Simulation summary

CaGeSiO$_5$ (space group C2/c), electron trapped by its own lattice distortion / r2SCAN / polaron binding energy 0.30 eV / level depth from the CBM (E$_{CBM}$ − E) 1.99 eV / distortion energy E$_{dist}$ 1.69 eV / barrier height for site-to-site hopping 0.29 eV
WSe$_2$ (tungsten diselenide) (space group P$\bar{6}$m2), at p = 2 GPa / AK13 (remark: doubtful) / directional harmonic mean hole mass ⟨1/m$_h$*⟩⁻¹ 1.158 m_0; vs expt.: WSe2 (monolayer, P63/mmc): hole mass 0.45 m_e (monolayer, temperature dependence of Shubnikov-de Haas oscillation amplitude)
GaAlN$_2$ (space group P4/mmm), -3% strain applied along the [100] axis / PBEsol / strain energy 12.70 meV/atom / σ (uniaxial, tension positive) -15.60 GPa
Tl$_2$MnPuCl$_8$ (space group P$\bar{1}$) / r2SCAN+U / magnitude of the spin contribution to the manganese magnetic moment in the presence of SOC 4.43 μ_B / magnitude of the spin contribution to the plutonium magnetic moment in the presence of SOC 3.71 μ_B / net spin moment μ$_S$ from a spin-orbit calculation 8.86 μB per formula unit
Mg$_{10}$PtBi$_4$ (space group I4/m) / r2SCAN+rVV10 shifted to the HSE06 gap / calculated energy difference ΔE (absorption onset minus band gap) 0.21 eV / direct absorption onset at α = 10 μm⁻¹ 1.34 eV / absorption coefficient at 589 nm from direct transitions 63 per μm / η$_{max}$ of an ideal 0.5 μm thick solar cell (direct transitions only) 17.5 %
VRu$_3$Ir$_2$ (space group P$\bar{6}$2m) / r2SCAN / total magnetic moment per atom 0.00 μB per atom
monoclinic barium bismuthate (space group C2/m), -3% strain applied along the [001] axis / PBEsol / atomic volume 16.2 Å3/atom; vs expt.: unstrained BaBiO3 (C2/m): volume 16.51 Å³/atom (diffraction)
BeZn$_2$STe$_2$ (space group P6$_3$mc) / PET-OMat-S+D3(BJ) (machine-learned potential) / frequency of the lowest Γ-point optical mode (negative values denote imaginary frequencies) 26.03 1/cm / directionally averaged lattice thermal conductivity κ$_L$ at 300 K 7.878 W/(m·K) / phonon thermal conductivity perpendicular to the c-axis at 300 K 9.035 W/(m·K) / lattice thermal conductivity κ$_L$ along c at 300 K 5.565 W/(m·K) / orientation-averaged phonon thermal conductivity at 300 K for isotopically pure material 8.208 W/(m·K)
alpha-MoO3 (space group Pnma) / r2SCANh / calculated smallest valence-to-conduction band separation at the same k-point 4.16 eV; vs expt.: MoO3 (orthorhombic alpha-MoO3, Pnma): smallest direct gap 3.2 eV (nanostructure, diffuse reflectance spectroscopy)
C$_{11}$H$_{10}$F$_2$O$_2$ (space group P$\bar{1}$) / r2SCAN+rVV10 / stiffness matrix element C$_{45}$ -0.3 GPa / stiffness matrix element C$_{46}$ 0.8 GPa / stiffness matrix element C$_{56}$ -4.3 GPa
zinc-blende gallium phosphide, cadmium–sulfur defect pair (Cd$_{Ga}$–S$_{P}$) / HSE06 / E$_b$ (energy released on pairing) for (Cd$_{Ga}$-S$_{P}$)$^{0}$ from Cd$_{Ga}^{-1}$ + S$_{P}^{+1}$ 0.72 eV
Al8Mn4Y (space group I4/mmm, no. 139), (101) surface plane, outermost layer Al, subsurface Al and Mn2Al2 / r2SCAN / E$_{vac}$ − E$_F$ 4.42 eV
HfSeTe (space group P3m1), at p = 1.5 GPa / optB88-vdW / frequency of the lowest Γ-point optical mode (negative values denote imaginary frequencies) 88.79 1/cm
Ce2MgNi2 (space group P4/mbm) / r2SCAN / absolute value of eQV_zz/h at the nickel nucleus 18.4 MHz / highest NQR transition frequency for Ni 9.45 MHz
Li3RhO4 (space group C2/m) / r2SCAN / energy separation to the next valence band of the same spin 0.12 eV
K$_2$EuWO$_4$(PO$_4$) (space group Ibca) / r2SCAN / stiffness matrix element C$_{11}$ 112 GPa / stiffness matrix element C$_{12}$ 33.7 GPa / stiffness matrix element C$_{13}$ 20.6 GPa / stiffness matrix element C$_{22}$ 125 GPa / stiffness matrix element C$_{23}$ 26.6 GPa / stiffness matrix element C$_{33}$ 88.7 GPa